Calculated properties

Q: What does HSE06 give for Al5Sb3As2 (space group Cm) (+1.5% biaxial strain in the (001) plane) (remark: without LO-TO splitting)?
A: The top zone-centre optical mode is 344 1/cm.

Q: What does PET-OMAD-S (machine-learned potential) give for Ba2AuP (space group R3m) (remark: without LO-TO splitting)?
A: The top zone-centre optical mode is 202 1/cm.

Q: What does r²SCAN give for LaNi5Al2 (space group I4/mmm) (remark: without LO-TO splitting)?
A: The top zone-centre optical mode is 389 1/cm.

Task: estimate the HSE06 result for Ca3As2P (space group P-62m) (-1.5% uniaxial strain along [0001]) (remark: without LO-TO splitting).
Answer: top zone-centre optical mode 415 1/cm

Q: What does PBEsol give for Ti2Ta4N3 (space group Cm) (remark: without LO-TO splitting)?
A: The top zone-centre optical mode is 649 1/cm.

Q: What does EAM (force field) give for WPd4 (space group I4/m) (remark: without LO-TO splitting)?
A: The top zone-centre optical mode is 178 1/cm.

Task: estimate the GFN1-xTB (tight binding) result for WPd12 (space group Im-3) (remark: without LO-TO splitting).
Answer: top zone-centre optical mode 203 1/cm

Task: estimate the r²SCAN result for Ac2O3 (space group P-3m1) (remark: without LO-TO splitting).
Answer: top zone-centre optical mode 421 1/cm

Q: What does r²SCAN give for CdTe (space group R3m) (remark: without LO-TO splitting)?
A: The top zone-centre optical mode is 155 1/cm.
When CdTe (F-43m) is measured, the highest zone-centre phonon is 141 cm⁻¹ (Raman scattering).

Task: estimate the PBEsol result for CaLa4Zn5 (space group P4/mmm) (remark: without LO-TO splitting).
Answer: top zone-centre optical mode 171 1/cm

Task: estimate the r²SCAN+U result for Ba5Sm8Mn4O21 (space group I4/m) (remark: without LO-TO splitting).
Answer: top zone-centre optical mode 586 1/cm

Q: What does PBEsol give for In3GaAlP5 (space group R3m) (remark: without LO-TO splitting)?
A: The top zone-centre optical mode is 438 1/cm.

Task: estimate the HSE06 result for LaZnSi (space group I41md) (remark: without LO-TO splitting).
Answer: top zone-centre optical mode 314 1/cm

Task: estimate the PET-OMat-S (machine-learned potential) result for Ga2NSb (space group P3m1) (at 5 GPa) (remark: without LO-TO splitting).
Answer: top zone-centre optical mode 565 1/cm

Task: estimate the r²SCAN result for Ca6Ge2O (space group Fm-3m) (remark: without LO-TO splitting).
Answer: top zone-centre optical mode 366 1/cm

Q: What does PBEsol give for AuAg2 (space group C2/m) (-2.25% biaxial strain in the (001) plane, other dimensions held) (remark: without LO-TO splitting)?
A: The top zone-centre optical mode is 193 1/cm.